{"formula": "cesium hexachloroantimonate", "sg": "#15", "xc": "r2SCAN+rVV10", "calculated SOC-corrected minimum direct gap [eV]": 2.51}
{"formula": "HgGaSeBr", "sg": "#156", "xc": "r2SCAN+rVV10", "calculated SOC-corrected minimum direct gap [eV]": 2.01}
{"formula": "silver lead copper oxide AgPbCuO4", "sg": "#74", "xc": "r2SCAN meta-GGA", "calculated SOC-corrected minimum direct gap [eV]": 0.49}
{"formula": "SbI5F6", "sg": "#2", "xc": "r2SCAN+rVV10", "calculated SOC-corrected minimum direct gap [eV]": 1.14}
{"formula": "sodium silver tin oxide Na3AgSn2O6", "sg": "#12", "xc": "r2SCAN meta-GGA", "calculated SOC-corrected minimum direct gap [eV]": 1.25}
{"formula": "lithium cadmium iodide Li2CdI4", "sg": "#82", "xc": "r2SCAN+rVV10", "calculated SOC-corrected minimum direct gap [eV]": 3.09}
{"formula": "grumiplucite (Bi2HgS4)", "xc": "r2SCAN+rVV10", "calculated SOC-corrected minimum direct gap [eV]": 0.98, "measured": "band gap = 1.41 eV (powder, diffuse reflectance)"}
{"formula": "rubidium potassium mercury bromide RbKHg2Br6", "sg": "#146", "xc": "r2SCAN+rVV10", "calculated SOC-corrected minimum direct gap [eV]": 0.33}
{"formula": "mercury palladium oxide HgPd3O6", "sg": "#65", "xc": "r2SCAN meta-GGA", "calculated SOC-corrected minimum direct gap [eV]": 0.37}
{"formula": "Ba2CaBi2", "sg": "P-3m1", "xc": "r2SCAN+rVV10", "calculated SOC-corrected minimum direct gap [eV]": 0.29}
{"formula": "cesium magnesium zinc antimonide Cs2MgZnSb2", "sg": "#72", "xc": "r2SCAN+rVV10", "calculated SOC-corrected minimum direct gap [eV]": 0.17}
{"formula": "thallium lutetium beryllium fluoride TlLuBeF6", "sg": "#11", "xc": "r2SCAN meta-GGA", "calculated SOC-corrected minimum direct gap [eV]": 5.65}
{"formula": "barium lanthanum bismuth oxide Ba2LaBiO6", "sg": "#87", "xc": "r2SCAN meta-GGA", "calculated SOC-corrected minimum direct gap [eV]": 2.82, "measured": "Ba2LaBiO6 (monoclinic double perovskite, C2/m): optical gap = 1.77 eV (powder, diffuse reflectance)"}
{"formula": "SrBiSe2F", "sg": "P4/nmm", "xc": "r2SCAN+rVV10", "calculated SOC-corrected minimum direct gap [eV]": 0.36}
{"formula": "sodium lead iodide NaPbI3", "sg": "#161", "xc": "r2SCAN+rVV10", "calculated SOC-corrected minimum direct gap [eV]": 1.64}
{"formula": "ZrTeSe4", "sg": "#12", "xc": "r2SCAN+rVV10", "calculated SOC-corrected minimum direct gap [eV]": 0.59}